Ba3SbO (space group Pm-3m)
functional: Eliashberg theory (on r²SCAN's linear response, with PBEsol's spin-orbit correction)
product λ⟨ω²⟩ of EPC constant and mean square phonon frequency in r2SCAN, with any SOC correction: 73 meV²
ω_log (r2SCAN, with any SOC correction): 9.6 meV

LiAg4Cd7In4Se15I (space group P1), (100) surface
functional: DFT-r2SCAN
specific surface energy: 0.35 J m-2

Y2RuRh intermetallic (space group P4/mmm, No. 123)
functional: DFT-r2SCAN
EFG V_zz (Rh): -1.77 ×10²¹ V/m²
rhodium electric field gradient (EFG) asymmetry parameter: 0.00

CaAu3Si (calcium gold silicide) (space group P4/nmm, No. 129)
functional: DFT-r2SCAN
bulk elastic modulus: 94 GPa

AgInGeS4 (space group I-4, No. 82)
functional: DFT-r2SCAN
effective mass of electrons: 0.27 m₀

V5Ge2Si (space group I4/mcm)
functional: DFT-r2SCAN
elastic constant C11: 350 GPa
elastic constant C12: 67.3 GPa
elastic constant C13: 57.1 GPa
elastic constant C33: 315 GPa
elastic constant C44: 101 GPa
elastic constant C66: 123 GPa

RbKAgAs (rubidium potassium silver arsenide) (space group Ama2, No. 40)
functional: r²SCAN+rVV10
V/N: 30.6 A^3/atom

Ge2Te3 (space group P-31m, No. 162)
functional: r²SCAN+rVV10
minimum site-exchange energy of two unlike atoms: 0.90 eV

rhombohedral potassium niobate
functional: HSE12
calculated bandgap energy: 4.33 eV

CrTi3Te8 (chromium titanium telluride) (space group R-3m, No. 166)
functional: r²SCAN+rVV10
mean atoms-in-molecules (AIM) charge on Cr: 0.97 e
mean atoms-in-molecules (AIM) charge on Ti: 1.49 e
mean atoms-in-molecules (AIM) charge on Te: -0.68 e

barium pernitride (BaN2) (space group I4/mmm, No. 139)
functional: DFT-PBEsol
V/N: 17.8 A^3/atom
measured: BaN2 (C2/c): volume = 18.37 Å³/atom (295 K, diffraction)

La2ScAlO6 (lanthanum scandium aluminum oxide) (space group P21/c, No. 14)
functional: DFT-r2SCAN
d_NN(Al–O): 1.91 Å
d_NN(Sc–O): 2.08 Å
d_NN(La–O): 2.41 Å

BaIrCl6 (barium iridium chloride) (space group R-3m, No. 166)
functional: SevenNet-0 (machine-learned potential)
remark: without LO-TO splitting
highest phonon wavenumber at q = 0 (without LO–TO splitting): 323 cm⁻¹

CsGa3I8 (cesium gallium iodide) (space group C2/m, No. 12)
functional: r²SCAN+rVV10
normalized first moment of the occupied I 5p projected density of states about the VBM: -1.88 eV

PaHfSe4 (protactinium hafnium selenide) (space group C2/m, No. 12)
functional: r²SCAN+rVV10
V/N: 28.4 A^3/atom

YScIrPd intermetallic (space group F-43m, No. 216)
functional: DFT-r2SCAN
Y 4d projected DOS at the Fermi level (states/eV per Y atom): 0.43
Sc 3d projected DOS at the Fermi level (states/eV per Sc atom): 0.44
Ir 5d projected DOS at the Fermi level (states/eV per Ir atom): 0.25
Pd 4d projected DOS at the Fermi level (states/eV per Pd atom): 0.20

La2MgHfO6 (lanthanum magnesium hafnium oxide) (space group R-3, No. 148)
functional: PBEsol ΔSCF, scaled to measurement
estimated E_abs (Ce³⁺, lowest 4f→5d): 3.69 eV

V2WFe intermetallic (space group P4/mmm, No. 123)
functional: DFT-r2SCAN
mean interband ε″ (800–2500 nm): 39

zinc oxysulfate (Zn3O(SO4)2) (space group P21/m, No. 11), hole carriers
functional: HSE06 with spin–orbit coupling
maximum power factor divided by relaxation time at 300 K: 6.5 ×10¹⁰ W/(m K² s)
maximum power factor divided by relaxation time at 600 K: 11 ×10¹⁰ W/(m K² s)
maximum power factor divided by relaxation time at 900 K: 13 ×10¹⁰ W/(m K² s)

SrAlGeF (space group P4/nmm, No. 129)
functional: DFT-r2SCAN
single-axis rms displacement u_rms (Sr, 0 K): 0.043 Å
single-axis rms displacement u_rms (Al, 0 K): 0.053 Å
single-axis rms displacement u_rms (Ge, 0 K): 0.043 Å
single-axis rms displacement u_rms (F, 0 K): 0.063 Å

La6FeGe2 (lanthanum iron germanide) (space group P-62m, No. 189)
functional: DFT-r2SCAN
remark: metallic, and in good metals electrons carry most of the heat
bulk modulus divided by modulus of rigidity: 1.75
compressional wave velocity: 3.57 km/s
sound velocity v_T (shear mode): 2.03 km/s
average elastic wave velocity v_m: 2.26 km/s
Debye temperature: 219 K
κ_min: 0.45 W/m-K

CoNiB2 (cobalt nickel boride) (space group Amm2, No. 38)
functional: DFT-HSE06
bulk elastic modulus: 309 GPa

P-4m2 Si3Ge(112) [diamond structure (110)] on R-3 MgTiO3(01-12)
functional: r²SCAN+rVV10 with HSE06 band edges
valence band lineup (Si3Ge measured from MgTiO3): 4.07 eV
conduction band lineup (Si3Ge measured from MgTiO3): -0.37 eV

ordered HgTe0.5S0.5 (space group R3m, No. 160)
functional: r²SCAN+rVV10
volume-specific absorption cross-section σ_abs/V of a small sphere in H₂O (400–700 nm): 12 μm²/μm³
volume-specific absorption cross-section σ_abs/V of a small sphere in H₂O (700–1350 nm): 2.5 μm²/μm³